First-principles data

compound  symmetry  case  experiment  theory  remark  result
CoScSb  Pnma, No. 62  -  -  r2SCAN  -  site magnetic moment (max.) 1.23 μ_B; magnetisation μ0M 0.21 T; magnitude of the spin polarisation P at the Fermi energy 8 %; energy by which FM order is favored over the best competing order 40 meV per magnetic atom
Au2Ho3  P4/mbm, No. 127  -  -  r2SCAN  -  average volume per atom 24.5 Å³/atom
RuSi4P4  P1, No. 1  -  band gap = 1.9 eV (powder, diffuse reflectance)  HSE06  -  calculated band gap 1.37 eV
lanthanum(III) fluoride  P6_3cm, No. 185  -  LaF3 (P-3c1): density = 5.941 g/cm³ (single crystal, 299 K), cohesive energy = 6.13 eV per atom (heats of formation)  r2SCAN  -  volumetric mass density 5.95 g/cc; E_compound − E_competing phases -872 meV/atom; cohesive energy (E_coh) 6.15 eV atom⁻¹
TaZrC2  P4/nmm, No. 129  2/2 superlattice  -  PBEsol  -  electrical resistivity at 300 K 22.0 μΩ-cm
hexagonal lanthanum oxysulphide  -  under biaxial strain of +2.4% in the (0001) plane, other dimensions fixed  -  LDA  -  calculated band gap 2.79 eV
MoRuCoO6  P4_2nm, No. 102  -  -  r2SCAN+rVV10  -  site magnetic moment (max.) 0.57 μ_B; magnetisation μ0M 0.13 T; magnitude of the spin polarisation P at the Fermi energy 100 %; energy by which FM order is favored over the best competing order 21.8 meV per magnetic atom
TlSe  P63/mmc  -  TlSe (TlSe type (TlSe I), I4/mcm): bulk modulus = 26.8 GPa (polycrystal, 298 K, high-pressure X-ray diffraction)  r2SCAN+rVV10  -  bulk modulus 51 GPa
In4HgPd5  R-3m, No. 166  -  -  PBEsol  -  magnetization M 0.00 Bohr magnetons per atom
MoRuTi2  P4/mmm, No. 123  -  -  LDA  -  density of states within about 0.2 eV of the Fermi energy 0.768 states/eV per atom; average Fermi velocity 4.944 10⁵ m/s
ordered WS1.5Se0.5  P3m1, No. 156  -  -  PBE  doubtful: it includes the strain energy of another functional's geometry  formation energy -0.74 eV atom⁻¹
KBS2O8  C2, No. 5  -  -  r2SCAN  -  formation energy -1.75 eV atom⁻¹
Ti3Re3BeSi2  P-62m  -  -  PBE  -  magnetization M 0.00 Bohr magnetons per atom
TlInSe2  Cmc21  -  -  optB86b-vdW  -  formation energy -0.47 eV atom⁻¹
TiRbCl4  Cmc2_1, No. 36  -  -  r2SCAN+U+rVV10  -  calculated band gap 1.75 eV
Zn3SbBr3  Pm  -  -  a fit to the RPA's screening (on r2SCAN's bands)  -  inverse screening length 1.13 Å⁻¹
rubidium chlorate  R3m, No. 160  -  -  r2SCAN  -  calculated smallest direct band-gap energy Eg,dir 5.67 eV
rhombohedral Bi  R-3m  (11-20) surface, 11.5 Å film  Bi (rhombohedral, R-3m): work function = 4.34 eV  PBE  -  work function φ 4.22 eV
RuPo2  Pbcn, No. 60  temperature: 300  -  Boltzmann equation in PET-MAD, on a structure that the potential relaxed and DFT didn't  -  MLIP-BTE ⟨κ_lat⟩ at 300 K 6.78 W m⁻¹ K⁻¹; largest principal value of the lattice thermal conductivity tensor at 300 K (machine learning interatomic potential, phonon BTE) 7.46 W m⁻¹ K⁻¹; phonon thermal conductivity κph in the direction where it is lowest, from the Boltzmann equation with an ML potential at 300 K 5.95 W m⁻¹ K⁻¹; MLIP-based Boltzmann-transport lattice thermal conductivity anisotropy (highest/lowest direction) at 300 K 1.25; direction-averaged LTC in the isotopically pure limit at 300 K (MLP-based phonon BTE) 6.81 W m⁻¹ K⁻¹; average fractional linewidth Γ/ω at T = 300 K from the phonon BTE with an ML potential 0.5 %
CsLiSc2O4  R3m  -  -  r2SCAN  -  volumetric mass density 4.49 g/cc; E_compound − E_competing phases 122 meV/atom; cohesive energy (E_coh) 5.67 eV atom⁻¹
Li4ClF3  Pm-3m  -  -  LDA  -  average volume per atom 10.0 Å³/atom
AgMgYb  Pnma, No. 62  -  -  r2SCAN  -  formation energy -0.29 eV atom⁻¹
lanthanum iron oxide  R-3c, No. 167  alternating spin-up and spin-down (0001) planes  LaFeO3 (Pnma): ordered moment = 4 μB (for Fe, 290 K, neutron powder diffraction)  PBE  -  highest spin magnetic moment among all atomic sites 3.904 μ_B
CoKF4  Cmcm, No. 63  -  -  HSE06  -  site magnetic moment (max.) 3.15 μ_B; magnetisation μ0M 0.00 T; energy by which FM order is favored over the best competing order -98 meV per magnetic atom